DFT results

Fe6AlGe (P4/mmm) was studied in PET-OMat-S (machine-learned potential), where its heat of formation equals -0.15 eV per atom.
Within DFT-r2SCAN, In2AlSbAs2 (Cm) (remark: doubtful) is found to have a harmonic average of the effective mass of holes over crystal directions of 0.105 m0.
Within DFT-r2SCAN, PbLa2S4 (Fd-3m) is found to have a cell volume per atom of 31.8 A^3/atom.
Within DFT-r2SCAN, TlAgNpS3 (Cmcm) is found to have an energy above the hull (EAH) of 0.0 meV atom⁻¹, a cohesive energy of the solid of 4.18 eV per atom, a ρ of 7.14 g/cm³ and a spin-orbit-corrected formation energy per atom of -1.115 eV per atom.
Rb2Co3Se4 (Fmmm) was studied in r²SCAN+rVV10, where its n(Rb 4p) per atom summed over filled states equals 6.0, its centroid of the occupied Rb 4p PDOS (E_VBM = 0) equals -11.40 eV, its n(Co 3d) per atom summed over filled states equals 7.8, its centroid of the occupied Co 3d PDOS (E_VBM = 0) equals -1.32 eV, its n(Se 4p) per atom summed over filled states equals 4.7 and its centroid of the occupied Se 4p PDOS (E_VBM = 0) equals -3.39 eV.
β-Ge3N4 (P63/m) was studied in the RPA on two polymorphs, where its change in the energy above the starting phase on going from DFT to RPA equals 0.0 meV atom⁻¹, its energy with respect to the starting phase in the random-phase approximation equals 0.0 meV atom⁻¹ and its lowering of the energy above the initial structure by the random-phase approximation (RPA) equals 0.0 meV atom⁻¹.
Within DFT-r2SCAN, ScAl3C3 (P63/mmc) is found to have a computed band gap Eg of 0.29 eV.
F-43m CdSe (100) with a Fm-3m Ir (100) overlayer was studied in r²SCAN+rVV10, where its shortest interfacial contact distance equals 2.48 Å and its interface dipole potential equals -0.64 eV.
Within DFT-r2SCAN, Cr2FeIr9 (P4/mmm) is found to have a cell volume per atom of 13.8 A^3/atom.
Ba2Ca2BiPO (I4mm) was studied in HSE06 + SOC, where its intrinsic thermopower at 600 K equals -10 uV/K and its intrinsic thermopower at 900 K equals -6 uV/K.
Ca2AgSn (P4/mmm) was studied in r²SCAN+SOC (remark: doubtful), where its average Fermi velocity equals 7.215 10⁵ m/s.
amorphous Sn72In17Ga11 oxide was studied in DFT-r2SCAN (remark: a learned potential made the glass), where its static relative permittivity εr equals 13.941.
Within DFT-r2SCAN, zinc-blende cadmium sulfide (F-43m) is found to have a Frohlich mass (hole) of 0.80 m0 and a Fröhlich-model mass m* of conduction electrons of 0.15 m0.
dicalcium plumbide (Pnma) (at 300 K) was studied in DFT-r2SCAN, where its κph equals 1.3 W/m·K, its lattice thermal conductivity κl in the absence of isotopic disorder equals 1.3 W/m·K, its lattice contribution to the thermal conductivity with 100 nm grains equals 0.93 W/m·K, its lattice component of thermal diffusivity equals 1.0 mm²/s, its constant-volume volumetric heat capacity ρc_v equals 1.23 MJ/(m³ K) and its heat-capacity-weighted mean anharmonic linewidth relative to frequency (%) equals 2.7.
Within DFT-r2SCAN, CaFeB4 (Cmmm) is found to have a Ca 3d projected DOS at the Fermi level (states/eV per Ca atom) of 0.014, a Fe 3d projected DOS at the Fermi level (states/eV per Fe atom) of 0.13 and a B 2p projected DOS at the Fermi level (states/eV per B atom) of 0.022.
YMg3Ag2 (P63/mmc) was studied in DFT-r2SCAN, where its shear elastic modulus equals 25.4 GPa, its Young modulus equals 66.6 GPa, its Poisson's ratio ν equals 0.31, its ρ equals 4.85 g/cm³, its B equals 58.9 GPa and its universal anisotropy equals 0.13.
Within DFT-r2SCAN, Li2AgTiF8 (Cmmm) is found to have a heat of formation of -2.92 eV per atom.
Pnma GeSe(100) on Pnma PbCl2(001) was studied in r²SCAN+rVV10 with HSE06 band edges, where its valence band step from PbCl2 to GeSe equals 2.37 eV and its conduction band step from PbCl2 to GeSe equals -0.555 eV.
ZrNbGe (I4/mmm) was studied in DFT-r2SCAN, where its computed band gap Eg equals 0.00 eV.
BiTi8O7 (Cmmm) was studied in DFT-r2SCAN, where its Bi 6s projected DOS at the Fermi level (states/eV per Bi atom) equals 0.014, its Bi 6p projected DOS at the Fermi level (states/eV per Bi atom) equals 0.12, its Ti 3d projected DOS at the Fermi level (states/eV per Ti atom) equals 0.79 and its O 2p projected DOS at the Fermi level (states/eV per O atom) equals 0.053.
Within r²SCAN+rVV10, Sr2RuGa (R3m) is found to have a C11 of 79.2 GPa, a C12 of 42.7 GPa, a C13 of 10.0 GPa, a C33 of 31.9 GPa, a C44 of 4.7 GPa and a C14 of 1.8 GPa.
Within DFT-HSE06, Al2Ga3BP6 (Pmm2) is found to have a computed Eg^dir of 1.566 eV.
Within DFT-PBEsol, AlPdAu6 (I4/mmm) is found to have a compression modulus of 173 GPa.
magnesium antimonate (C2/m) was studied in DFT-PBEsol (remark: doubtful), where its harmonic average of the effective mass of holes over crystal directions equals 3.705 m0.
MnRuBe4 (F-43m) was studied in DFT-r2SCAN, where its computed band gap Eg equals 0.00 eV.
TeSeI2 (Cm) was studied in DFT-HSE06, where its computed band gap Eg equals 0.75 eV.
Nb2VRu (P4/mmm) was studied in DFT-r2SCAN, where its heat of formation equals -0.25 eV per atom.
Within r²SCAN+rVV10, C7H7N3O6 (P-1) is found to have an energy above the hull (EAH) of 292 meV atom⁻¹, a cohesive energy of the solid of 4.89 eV per atom and a ρ of 1.77 g/cm³.
S on Se's site in Mg2SeS (R-3m) (in the growth that favours it most) was studied in r²SCAN with HSE06 band edges, where its formation energy at the VBM for charge state 0 equals 0.08 eV.
Within DFT-r2SCAN, famatinite-type Cu3SbSe4 is found to have a shear elastic modulus of 23.7 GPa, a Young modulus of 63.4 GPa, a Poisson's ratio ν of 0.34, a ρ of 5.76 g/cm³, a B of 65.4 GPa and a universal anisotropy of 0.75. In experiments on Cu3SbSe4 (I-42m), the shear modulus is 19 GPa (298 K), the Young's modulus is 53 GPa (298 K), the Poisson's ratio is 0.3 (polycrystal, 96.6% dense, 295 K, from measured sound velocities) and the density is 6 g/cm³ (298 K, pycnometric).
Within HSE06+D3, ordered Mg0.75Cd0.25At2 (I-42m) is found to have a ρ of 5.750 g/cm³, an avg. NN distance rNN of 2.838 Å, an a-axis length of 6.288 Å, a cell parameter along the c axis of 27.25 Å, a Mg–neighbour distance averaged over the 4 closest atoms of 2.833 Å and a Cd–neighbour distance averaged over the 4 closest atoms of 2.897 Å.
NiRuGa2 (P4/mmm) was studied in DFT-r2SCAN, where its C11 equals 331 GPa, its C12 equals 108 GPa, its C13 equals 164 GPa, its C33 equals 290 GPa, its C44 equals 111 GPa and its C66 equals 68.8 GPa.